First-principles data

1. iridium gallium sulfide (Ir3Ga2S2) (space group No. 166): r²SCAN average volume per atom 16 A^3/atom
2. BH3 (space group Pm-3m): DFT-LDA average volume per atom 6 A^3/atom [expt.: BH3 (P21/c): volume 9.92 Å³/atom (diffraction)]
3. Na2NbNO6 (space group No. 155): GGA-PBEsol average volume per atom 14 A^3/atom
4. SrIn3 intermetallic (space group No. 194): r²SCAN average volume per atom 29 A^3/atom
5. rutile SnO2 (space group P42/mnm), -1.5% biaxial strain in the (001) plane: revPBE+D3(BJ) average volume per atom 13 A^3/atom [expt.: unstrained SnO2 (P42/mnm): volume 11.91 Å³/atom (diffraction)]
6. lanthanum zirconium oxide (La2ZrO5) (space group No. 11): GGA-PBE average volume per atom 17 A^3/atom
7. BGaP2 (space group No. 115): PET-OMat-S (machine-learned potential) average volume per atom 16 A^3/atom
8. indium hafnium tantalum oxide (InHfTaO6) (space group No. 102): GGA-PBE average volume per atom 13 A^3/atom
9. cubic Ag2O: SevenNet-0 (machine-learned potential) average volume per atom 19 A^3/atom [expt.: volume 17.50 Å³/atom (diffraction)]
10. Sc3CoNi2Bi3 intermetallic (space group No. 44): r²SCAN average volume per atom 20 A^3/atom
11. 2H-Ag: PET-OMat-S (machine-learned potential) average volume per atom 18 A^3/atom [expt.: volume 17.81 Å³/atom (diffraction)]
12. Na5Au(CO3)3 (space group No. 2): r²SCAN average volume per atom 13 A^3/atom